Computed values

optB86b-vdW gives TaTeSe₄ [Cmc2₁] a density of 6.87 g/cm³ and a states at Fermi level of 0.40 per eV per atom. HSEsol predicts that BaGa2SnS6 [P1] has a calculated least direct gap of 3.36 eV, a calculated band gap with spin-orbit coupling of 3.30 eV, a density of 4.09 g/cm³ and an energy above competing phases of 33 meV/atom. a fit to the RPA's screening (on r²SCAN's bands) predicts that In₂ZnSe₄ [I-4] has an inverse range of the screening of 1.19 Å⁻¹. TPSS predicts that WNbS₃Se [P3m1] has a density of states within about 0.2 eV of the Fermi level of 0.450 states/eV per atom. r²SCAN gives U₃P₃S [P2₁/m] (remark: the crystal is unstable) an energy given off in reacting with ice of 3.09 eV per molecule. r²SCAN predicts that double perovskite WZnBa₂O₆ has a strain at the best match to Ge(001) that keeps its symmetry of 1.3 %. vdW-DF gives CaNi2As2 [I4/mmm] a density of states within about 0.2 eV of the Fermi level of 0.595 states/eV per atom. r²SCAN+D4 predicts that NbO2Cl [P4/nmm] has a volume of 19.6 Å³ per atom. r²SCAN predicts that Zr₃GeO₇ [R3m] (remark: without LO-TO splitting) has a top optical phonon of 690 cm⁻¹. r²SCAN predicts that UCdO₄ [R-3m] has a bulk modulus of 169 GPa. r²SCAN predicts that RhSiP [Pmn21] has a shear modulus of 101.1 GPa and a Young's modulus of 254 GPa. r²SCAN gives ordered Ba₀.₅Ca₀.₅Si₂ [P-3m1] an energy of formation of -0.41 eV per atom. r²SCAN gives Re₂WB [Pnma] a density of 18.63 g/cm³, a cohesive energy of 7.55 eV/atom and a states at Fermi level of 0.46 per eV per atom. RPBE+D3 predicts that a two-dimensional structure of SnTe₂ (double layer, interlayer rotation 180°, Te–Te eclipsed across the interface) has a binding energy of the two layers of 0.161 J/m². r²SCAN gives hexagonal NbB₂ a lowest optical phonon at the zone centre (negative if imaginary) of 424.4 cm⁻¹, a resistivity from phonons at 300 K (in the basal plane) of 9.856 μΩ cm, a resistivity from phonons at 300 K (along c) of 9.805 μΩ cm, an electron-phonon coupling constant λ of 0.800 and an electrons' mean free path at 300 K of 6.710 nm. Measurements on it find a resistivity of 32 μΩ cm (300 K), a resistivity of 32 μΩ cm (AlB2 type, 298 K) and an electron–phonon coupling constant of 0.36 (polycrystal, by McMillan's formula, McMillan formula from calorimetric Tc and Debye temperature). r²SCAN predicts that SbTeO₃F [P2₁] has an electronic permittivity of 4.23.